With HSE06, we obtain for Ge (remark: without LO-TO splitting) a highest-frequency Γ mode without LO–TO splitting of 303 cm^-1. As measured, it has a highest zone-centre phonon of 300 cm⁻¹ (at room temperature, by Raman spectroscopy, on intrinsic Ge). Calculations on Ca on Zn's site in Ca3Zn3Te2O12 [Ia-3d] (in the growth that favours it most) with r2SCAN with HSE06 band edges yield a defect formation energy of the 0 charge state for EF at the valence band edge of 1.44 eV. Calculations on monoclinic ScNa3F7 [Cm] with r²SCAN yield a ⟨q_Bader⟩(Na) of 0.91 e, a ⟨q_Bader⟩(Sc) of 2.24 e and a ⟨q_Bader⟩(F) of -0.71 e. With r²SCAN, we obtain for orthorhombic RaTe2O6 [Cmcm] a formation energy of -1.67 eV per atom. Calculations on trigonal Ge2Si5C [P3m1] (at 6 GPa) with GFN1-xTB (tight binding) yield a density of states within about 0.2 eV of the Fermi energy of 0.090 states/eV per atom. With r²SCAN, we obtain for La2Zn4AlSi3 [P-4m2] a ⟨q_Bader⟩(La) of 1.46 e, a ⟨q_Bader⟩(Zn) of -0.31 e, a ⟨q_Bader⟩(Al) of 0.75 e and a ⟨q_Bader⟩(Si) of -0.81 e. Calculations on CoNi3Si2 [P-6m2] with HSE06 yield a calculated energy gap of 0.00 eV. Calculations on cubic Na2CsSb [Fm-3m] with MACE-MPA-0 (machine-learned potential) yield a Voigt–Reuss–Hill shear modulus of 5.12 GPa, a Young's modulus E in the Hill approximation of 13.90 GPa, a second-order elastic constant C11 of 32.19 GPa, a second-order elastic constant C12 of 8.40 GPa, a second-order elastic constant C44 of 2.67 GPa and a Poisson's ratio (Voigt–Reuss–Hill average) of 0.358. With r²SCAN, we obtain for Sr2Ir4Sn3Sb [P-4m2] a DOS(EF) of 0.47 per eV per atom. Calculations on orthorhombic K2SiAs2 [Ibam] with r2SCAN and r2SCAN+rVV10 yield a largest ωLO among the polar modes of 407 cm^-1. With r2SCAN+rVV10, we obtain for NaAgNpCl6 [P-31c] a ΔE_hull of 3 meV per atom, a cohesive energy of the solid of 3.75 eV per atom, a theoretical density of 4.11 g/cc and an E_form (SOC) of -1.850 eV per atom. Calculations on Fd-3m HfMo2(111) on Fm-3m Li3Sb(111) with r2SCAN+rVV10 yield a minimum atom–atom distance between film and substrate of 2.71 angstrom and an interfacial dipole of 2.15 eV. With r²SCAN, we obtain for the (0001) surface of TiCo3 [P63/mmc] (6.2 Å film) (remark: doubtful) a density of states within about 0.2 eV of the Fermi energy of 0.801 states/eV per atom, a spin polarization ratio near the Fermi energy of -67.12 % and a largest atomic spin magnetic moment of 1.605 μ_B. Calculations on hexagonal Sn2Al3NiCa3 [P-62m] with r²SCAN yield an ε2 at 0.5 eV excluding the intraband (Drude) term of 8.6, an ε2 at 0.75 eV excluding the intraband (Drude) term of 19, an ε2 at 1 eV excluding the intraband (Drude) term of 41, an ε2 at 1.25 eV excluding the intraband (Drude) term of 33, an ε2 at 1.5 eV excluding the intraband (Drude) term of 24 and an ε2 at 2 eV excluding the intraband (Drude) term of 24. Calculations on monoclinic C18H14N2 [P21] with r2SCAN+rVV10 shifted to the HSE06 gap yield a principal refractive index at 589 nm (6° from a) of 1.69, an index of refraction along b at a wavelength of 589 nm of 1.98 and a n (λ = 589 nm, E nearly ⊥ ab) of 2.55. With optB86b-vdW, we obtain for zircon-type LuPO4 [I41/amd] a compression modulus of 156 GPa. In the lab, LuPO4 (I41/amd) shows a bulk modulus of 169.3 GPa (Hill average of elastic constants measured by Brillouin scattering). With r²SCAN, we obtain for monoclinic BiAuPd4 [C2/m] (remark: metallic, and in good metals electrons carry most of the heat) a Pugh's ratio B/G of 5.22, a longitudinal wave velocity of 3.70 km s⁻¹, a shear wave velocity of 1.45 km s⁻¹, an average sound velocity of 1.64 km s⁻¹, a characteristic Debye temperature Θ of 190 K and a κ_min of 0.56 W/(m·K). With r²SCAN, we obtain for tetragonal RhTiMg [P4/nmm] an electron–phonon mass-enhancement parameter λ of 0.29, a relative contribution of the three lowest phonon branches to λ of 22 %, a superconducting critical temperature Tc of 0.00 K, a Tc (anisotropic) of 0.00 K, a Sommerfeld constant γ including the electron-phonon factor (1 + λ) of 4.7 mJ/(K² mol of formula units) and a N(EF) for both spins of 0.51 per eV per atom. With r²SCAN, we obtain for tetragonal Sn3La4Sr2O2 [I4/mmm] a ⟨q_Bader⟩(Sr) of 1.40 e, a ⟨q_Bader⟩(La) of 1.49 e, a ⟨q_Bader⟩(Sn) of -1.96 e and a ⟨q_Bader⟩(O) of -1.44 e. With r²SCAN, we obtain for monoclinic V3S4 [C2/m] (absolute temperature 300 K) a median free path ℓ of the phonons that carry heat of 56 nm, a median speed of heat-carrying phonons of 3.5 km s⁻¹ and a median lifetime of the phonons responsible for heat conduction of 16 ps. Calculations on Heusler SnTiCo2 [Fm-3m] with r2SCAN+SOC yield an orbital moment μL of Co for spins parallel to the a axis of 0.035 μ_B and an orbital moment μL of Ti for spins parallel to the a axis of -0.009 μ_B. With r2SCAN+U, we obtain for Tl3Fe2PaO6 [P-3m1] a m*_DOS (electrons) of 1.7 m_0, a conduction band effective density of states Nc at room temperature of 5.7e+19 cm^-3, a CB1–CB2 separation within the CBM spin channel of 0.18 eV, a hole effective mass of 10 m_0, a valence-band density-of-states effective mass of 10 m_0 and an effective DOS Nv (T = 300 K) of 8.5e+20 cm^-3. With BEEF-vdW, we obtain for zircon-type VHoO4 a compression modulus of 126 GPa. In experiments on it, the bulk modulus is 143 GPa (powder, high-pressure X-ray diffraction in argon). Calculations on trigonal Pb2BO3Br [P321] with PET-OMAD-S (machine-learned potential) yield a Voigt–Reuss–Hill shear modulus of 14.07 GPa, a Young's modulus E in the Hill approximation of 36.64 GPa, a second-order elastic constant C11 of 66.28 GPa, a second-order elastic constant C12 of 38.54 GPa, a second-order elastic constant C13 of 14.35 GPa and a second-order elastic constant C33 of 35.98 GPa. Calculations on C12H11ClO [Cc] with HSE06 yield a calculated energy gap of 2.89 eV. Calculations on rhombohedral Au2Ni6NS [R-3m] with r²SCAN yield a nickel 3d occupation number per atom of 8.8, a centre of gravity of the occupied Ni 3d states with respect to the Fermi energy of -1.59 eV, a gold 5d occupation number per atom of 9.8, a centre of gravity of the occupied Au 5d states with respect to the Fermi energy of -4.12 eV, a nitrogen 2p occupation number per atom of 4.3 and a centre of gravity of the occupied N 2p states with respect to the Fermi energy of -6.75 eV. Calculations on Cs2NiRh2Se4 [Fmmm] with r2SCAN+rVV10 yield a hole effective mass along a of 4.2 m_0, a hole effective mass along the b axis of 10 m_0 and a hole effective mass along the c axis of 22 m_0. With r²SCAN, we obtain for Ba2Sr6RhIr [Fm-3m] an average volume per atom of 44.0 Å^3/atom. With r2SCAN+rVV10, we obtain for triclinic Hg6As2ICl2 [P-1] a Vzz at the As nucleus of 6.97 ×10²¹ V/m², an As-site field-gradient asymmetry parameter of 0.62, an absolute value of eQV_zz/h at the arsenic nucleus of 52.4 MHz, a highest-frequency As NQR line of 27.8 MHz, a Vzz at the I nucleus of -25.2 ×10²¹ V/m² and an I-site field-gradient asymmetry parameter of 0.99. With r2SCAN+SOC, we obtain for rhombohedral AgSrSBr [R-3m] a valence-band spin splitting of 0.00 meV, a linear-in-k valence-band spin-splitting parameter of 0.00 eV Å, a conduction-band spin splitting Δc of 0.00 meV and a SOC-induced spin-splitting parameter α (conduction band) of 0.00 eV Å. Calculations on valence-band holes in orthorhombic AlBiSr2S5 [Cmc21] with HSE06+SOC yield a Seebeck coefficient (1e+18 cm⁻³ doping, 300 K) of 582 μV K⁻¹, a Seebeck coefficient (1e+19 cm⁻³ doping, 300 K) of 386 μV K⁻¹, a Seebeck coefficient (1e+20 cm⁻³ doping, 300 K) of 203 μV K⁻¹ and a Seebeck coefficient (1e+21 cm⁻³ doping, 300 K) of 66 μV K⁻¹. With r2SCAN with HSE06 band edges, we obtain for MoNi3 on AlN(000-1) (remark: this method failed its lab check) an n-type SBH of 3.29 eV and a p-type SBH of 2.32 eV.